{"formula": "Sr2P2S6", "sg": "P21/c", "case": "Br on S's site, site 4e at 0.36 0.5 0.26, in the growth that favours it most", "xc": "r2SCAN with HSE06 band edges", "formation energy with Fermi level in mid gap [eV]": 1.54}
{"formula": "Y6AgSe5", "sg": "C2/m", "xc": "r2SCAN", "reflectance (450 nm) [%]": 28, "reflectance (550 nm) [%]": 47, "reflectance (633 nm) [%]": 59, "reflectance (650 nm) [%]": 59}
{"formula": "MoO₃-II", "case": "under biaxial strain of -1% in the (001) plane", "xc": "M06", "calculated smallest direct gap [eV]": 4.898, "median energy of the optical transitions [eV]": 8.204, "measured": "MoO3 (orthorhombic alpha-MoO3, Pnma): smallest direct gap 3.2 eV (nanostructure, diffuse reflectance spectroscopy)"}
{"formula": "MgHfAg4", "sg": "Cmmm", "case": "at 6 GPa", "xc": "PBEsol", "lowest optical phonon at the zone centre (negative if imaginary) [cm⁻¹]": 23.76}